Computed values

At the DFT (r2SCAN) level, Sc3CSb (space group Pm-3m) shows a calculated density of 4.84 g/cm^3 and a density of states at the Fermi level of 0.587 per eV per atom. At the DFT-PBE level, Re2TcC (space group P-6m2) shows a calculated density of 16.12 g/cm^3, an energy relative to competing phases of 23 meV/atom, an E_coh of 7.63 eV per atom and a density of states at the Fermi level of 0.47 per eV per atom. According to r2SCAN+rVV10, Cl6 Cs4 Sn1 (space group P4/mnc, #128) has a calculated density of 3.60 g/cm^3, an energy relative to competing phases of 41 meV/atom and an E_coh of 3.33 eV per atom. At the a learned potential, on a structure that the potential relaxed and DFT didn't level, KMnF3 (potassium manganese fluoride) (space group Cmcm, #63) shows a mean atomic volume of the structure optimised with a machine-learned potential and not with DFT of 14.21 A^3/atom, a MLFF formation energy E_form of the MLFF-optimised structure without DFT re-optimisation of -3.015 eV per atom and a MLP-predicted formation energy with respect to competing phases for a structure relaxed by the MLP only, without DFT of 42 meV/atom. In experiments on KMnF3 (Pm-3m), the volume is 14.68 Å³/atom (240 K, diffraction). At the DFT-PBEsol level, α-Ti (space group P63/mmc) shows a frequency of the lowest Γ-point optical mode (negative values denote imaginary frequencies) of 127.8 1/cm, a ρph(300 K) in the ab plane of 52.80 μΩ·cm, a phonon-induced electrical resistivity in the c direction at 300 K of 50.66 μΩ·cm, an electron-phonon coupling constant λ of 0.653 and an electronic mean free path ℓ at 300 K of 2.524 nm. Measurements on it find a resistivity of 45.35 μΩ cm (α, hexagonal close-packed, single crystal, in the basal plane, 298 K), a resistivity of 48 μΩ cm (single crystal, along c, 273 K) and an electron–phonon coupling constant of 0.38 (by McMillan's formula, from Tc and Debye temperature, mu* = 0.13). At the hybrid DFT (HSE06) level, Au1 P1 Si1 (space group R-3m, #166) shows a mean atomic volume of 20.4 A^3/atom. According to DFT (r2SCAN), K3 N5 O2 (space group P-1, #2) has a calculated density of 2.13 g/cm^3, an energy relative to competing phases of 60 meV/atom and an E_coh of 3.77 eV per atom. According to a learned potential, harmonic, on a structure that the potential relaxed and DFT didn't, Cu1 Lu7 Pd6 Y2 (space group P4mm, #99) (element: Y) has a lowest Γ-point optical phonon frequency from a machine-learned potential (negative if imaginary) of 21 1/cm, a highest Γ-point phonon frequency without LO-TO splitting (machine-learning potential) of 142 1/cm, a lowest vibrational wavenumber among modes that double the unit cell (machine-learned force field, negative when imaginary) of 11 1/cm, a largest imaginary phonon frequency from a machine-learning potential (given as negative, 0 if none) of 0 1/cm, a MLIP maximum phonon frequency of 164 1/cm and an average phonon frequency from a machine-learning interatomic potential of 95 1/cm. According to DFT (r2SCAN), LuGaF6 (space group Fm-3m) (remark: without LO-TO splitting) has a highest phonon wavenumber at q = 0 (without LO–TO splitting) of 664 1/cm. According to DFT (r2SCAN), Fe4 Sc1 Si2 (space group Pnnm, #58) has a calculated density of 5.84 g/cm^3, an energy relative to competing phases of 20 meV/atom, an E_coh of 4.96 eV per atom and a density of states at the Fermi level of 0.49 per eV per atom. At the DFT-PBEsol level, Zr3Nb2Si3B (space group P63/mcm) shows a fully quasi-harmonic average linear thermal expansivity at 300 K using the PBEsol functional of 6.3 10⁻⁶/K and a PBEsol percentage of the other modes' thermal expansion cancelled at 300 K by phonons that stiffen on expansion of 0.0 %. At the PET-OMat-S (machine-learned potential) level, NiAs-type CuSn (space group P63/mmc, #194) shows a mean atomic volume of 19.4 A^3/atom. Measurements on CuSn (P63/mmc) find a volume of 19.33 Å³/atom (diffraction). According to DFT (r2SCAN), ScWB4 (space group P6/mmm) has a calculated density of 8.21 g/cm^3, an E_coh of 6.76 eV per atom and a density of states at the Fermi level of 0.26 per eV per atom. At the DFT (r2SCAN) level, Mn1 S3 Tl4 (space group P3m1, #156) shows a maximum atomic magnetic moment μ_max of 4.09 μB, a magnetization of 0.00 T and an energy of the lowest non-ferromagnetic order relative to the ferromagnetic state of -223 meV per magnetic atom. At the DFT-PBEsol level, Cd3 Mg1 S1 Se1 Te2 (space group Pmm2, #25) shows a formation enthalpy of -0.61 eV per atom. According to r2SCAN+rVV10, cristobalite-type phosphorus oxynitride (space group I212121, #24) has a net magnetization of 0.00 μ_B/atom.